Simulation summary

optB86b-vdW run on Y₄N₃ (R3̄m, No. 166) finished: average volume per atom = 17.1 Å3/atom
r2SCAN+U+rVV10 run on CdI2-type VCl2 (P-3m1) finished: average volume per atom = 21.5 Å3/atom
r2SCAN run on ordered Sr₀.₅Ca₀.₅Pb₂O₅ (P1, No. 1) finished: average volume per atom = 15.2 Å3/atom
rev-vdW-DF2 run on 1T-hafnium(IV) selenide (P3̄m1, No. 164) finished: average volume per atom = 25.1 Å3/atom
r2SCAN run on Ag2Al (P21/m) finished: average volume per atom = 16.6 Å3/atom
PBEsol run on ordered Zr₀.₇₅Ti₀.₂₅Se₂ (Cmmm, No. 65) finished: average volume per atom = 24.9 Å3/atom
r2SCANh run on Li2FeF4 (Pbam) finished: average volume per atom = 10.6 Å3/atom
r2SCAN run on Nb₅In₂ (C2/m, No. 12) finished: average volume per atom = 19.0 Å3/atom
r2SCAN run on LaScGaAl (F-43m) finished: average volume per atom = 23.1 Å3/atom
LDA+U run on Cu₂TeF₆ (P3̄1m, No. 162) finished: average volume per atom = 12.9 Å3/atom
PBEsol run on Sc2CrCu9 (P4/mmm) finished: average volume per atom = 13.4 Å3/atom
r2SCAN run on Pd4CuTe (Cmcm) finished: average volume per atom = 15.6 Å3/atom
MACE-MPA-0 (machine-learned potential) run on Hg₃Zn₄Te₇ (R3m, No. 160), -4.5% biaxial strain in the (0001) plane finished: average volume per atom = 30.8 Å3/atom
r2SCAN+D4 run on fluorite cadmium difluoride finished: average volume per atom = 12.9 Å3/atom [observed: volume 13.03 Å³/atom (diffraction)]
r2SCAN run on PaCF (C2/m, No. 12) finished: average volume per atom = 14.2 Å3/atom
r2SCAN+rVV10 run on Te₂I (ditellurium iodide) (Pnma, No. 62) finished: average volume per atom = 37.1 Å3/atom [observed: volume 35.98 Å³/atom (diffraction)]
r2SCAN+U run on Ba₂MnO₃ (C2/c, No. 15) finished: average volume per atom = 17.8 Å3/atom [observed: Ba2MnO3 (Cc): volume 17.88 Å³/atom (diffraction)]
r2SCAN+SOC run on Rh₃Ag₂Sb (P3̄m1, No. 164), -1.2% biaxial strain in the (0001) plane finished: average volume per atom = 15.6 Å3/atom
r2SCAN run on Ba₃SrRu₂O₉ (C2/c, No. 15) finished: average volume per atom = 15.6 Å3/atom
r2SCAN+rVV10 run on MgAl₂Se₄ (I4̄, No. 82) finished: average volume per atom = 25.1 Å3/atom
PBEsol run on BaHN (I4mm, No. 107) finished: average volume per atom = 17.0 Å3/atom
WC run on elpasolite K₂LiAlH₆, +0.8% biaxial strain in the (001) plane finished: average volume per atom = 11.6 Å3/atom
r2SCAN+rVV10 run on FrUSe3 (Pm-3m) finished: average volume per atom = 32.8 Å3/atom
r2SCAN run on Lu0.875Sc0.125VO4 (I41/amd), random alloy finished: average volume per atom = 12.6 Å3/atom